Computed values

Calculations on SnSe2 [R-3m] (on the lattice of ZrSe2) with HSE06+D3 yield a computed smallest direct gap of 1.458 eV, a shear modulus (Hill average) of 15.07 GPa, a Young's modulus (Hill average) of 38.20 GPa, an elastic constant C11 of 114.2 GPa, an elastic constant C12 of 29.01 GPa and an elastic constant C13 of 7.43 GPa. Measurements on unstrained SnSe2 (CdI2 type, P-3m1) find a smallest direct gap of 1.62 eV (single crystal, 300 K, forbidden direct transitions, optical absorption edge).

Calculations on Al8C5S2 [P-3m1] (temperature: 300) with r²SCAN+rVV10 yield a lattice thermal conductivity along c at 300 K by the Boltzmann equation in r2SCAN of 2.65 W/(m K).

With r²SCAN+U shifted to the HSE06 gap, we obtain for In2AlMoO6 [R3] a computed onset above band gap of 1.23 eV, an onset of direct absorption at 10 per μm of 4.10 eV, a direct absorption at 589 nm of 0.20 per μm and an efficiency of an ideal solar cell 0.5 μm thick by direct absorption of 7.6 %.

Calculations on C5H6N2NiO6 [P-1] with r²SCAN+U+rVV10 yield an energy above hull of 140 meV/atom and a density of 2.24 g/cm³.

Calculations on SrCa2LaMnFeNb2O12 [Cc] with r²SCANh yield a volume of 12.5 Å³/atom.

Calculations on Mg2Si2PSb2As [C2] with hybrid DFT (HSE06) yield a hole mass (harmonic mean over directions) of 0.242 m_e and an energy of mixing from Mg2Si2PAs3 and Mg2Si2PSb3 in the C2 structure of 24.36 meV/atom.

Calculations on CoAlGe [P4/nmm] with r²SCAN+rVV10 yield a density of states within about 0.4 eV of the Fermi level of 0.356 states/eV per atom, a spin polarisation near the Fermi level of 20.21 % and a largest spin moment on one atom of 0.649 μB.

With r²SCAN, at 300 K with vibrations, we obtain for La3V2N6 [I4/mmm] a volume at 300 K with vibrations by r2SCAN of 13.98 Å³ per atom. In the lab, it shows a volume of 14.01 Å³/atom (diffraction).

Calculations on a dilute Cr solute in Nb4Ni2N [Fd-3m] with DFT (r2SCAN) (remark: it replaces Nb; with a chemical potential of -0.46 eV for the replaced atom) yield a heat of solution from its element of 0.35 eV.

Calculations on K3NaPo2 [Ibam] with r²SCAN+rVV10 yield an energy above hull of 36 meV/atom, a cohesive energy of 2.49 eV/atom, a density of 3.85 g/cm³ and a formation energy with spin-orbit coupling of -0.961 eV/atom.

Calculations on Zr6P2O [C2/m] with DFT (r2SCAN) yield a permittivity at 633 nm (ε1) of 1.5 and a permittivity at 633 nm (ε2) of 21.

Calculations on Nb4B2SnS [P-6m2] with hybrid DFT (HSE06) yield a computed band gap of 0.00 eV.

Calculations on ZrCoAs [F-43m] with r²SCAN-L yield a computed band gap of 1.27 eV.

Calculations on the (111) surface plane of YScSe3 [Pnma] with r²SCAN+rVV10 yield a surface energy of 0.88 J/m2.

Calculations on Nd3VO4Se3 [Pm] with DFT (r2SCAN) yield an effective density of valence states at 300 K of 3e+20 per cm³, a distance to the next valence band of its spin of 0.39 eV and a distance to the valence top of the other spin of 0.83 eV.

With r²SCAN+rVV10 shifted to the HSE06 gap, we obtain for Cs2PaPu2Se6 [C2/m] a refractive index at long wavelengths of 2.15, an electronic permittivity of 4.62, a refractive index at 589 nm of 2.35, a birefringence at long wavelengths of 0.228, a birefringence at 589 nm of 0.546 and an onset of direct absorption at 1 per μm of 2.22 eV.

Calculations on the (11-1) surface of Ca2RuO4 [P21/c] (ending in O over Ca) with DFT (r2SCAN) yield a moment within spheres of topmost atoms (Ru) of 1.11 μB.

Calculations on Sc10Ge6C [P-31m] with DFT (r2SCAN) (remark: metallic, and in good metals electrons carry most of the heat) yield a bulk over shear modulus of 1.28, a longitudinal sound speed of 6.38 km/s, a transverse sound speed of 3.95 km/s, a mean sound speed of 4.35 km/s, a Debye temperature of 485 K and a minimum lattice thermal conductivity of 1.1 W/(m K).

With DFT-PBEsol, we obtain for CrB-type NbB [Cmcm] (+1% biaxial strain parallel to (010)) a volume of 11.4 Å³/atom. In the lab, unstrained NbB (Cmcm) shows a volume of 11.39 Å³/atom (diffraction).

Calculations on CaYPd6 [P-6m2] with DFT (r2SCAN) yield a mean Bader basin volume (Ca) of 11.5 Å³, a mean Bader basin volume (Y) of 13.5 Å³ and a mean Bader basin volume (Pd) of 18.9 Å³.

Calculations on Mo3Al3Co2 [Pmm2] with DFT-PBEsol yield a density of states within about 0.2 eV of the Fermi level of 0.892 states/eV per atom, a spin polarisation near the Fermi level of -7.54 % and a largest spin moment on one atom of 0.248 μB.

With DFT (r2SCAN), we obtain for CaAgSi2 [Pnma] a states at the Fermi level per eV per atom of its element (Ca 3d) of 0.26, a states at the Fermi level per eV per atom of its element (Ag 4d) of 0.076 and a states at the Fermi level per eV per atom of its element (Si 3p) of 0.31.

With r²SCAN+rVV10, we obtain for CsEuS2 [P6_3/mmc] a states at the Fermi level per eV per atom of its element (Eu 5d) of 0.032, a states at the Fermi level per eV per atom of its element (Eu 4f) of 1.75 and a states at the Fermi level per eV per atom of its element (S 3p) of 0.41.

Calculations on Ge2TeSe [Pm] with r²SCAN+rVV10 yield a sunlight absorbed by an opaque piece of 40 %, a daylight through a 10 nm film of 11 %, a width of hyperbolic range of 0.00 eV and a mean interband ε2 from 800 to 2500 nm of 20.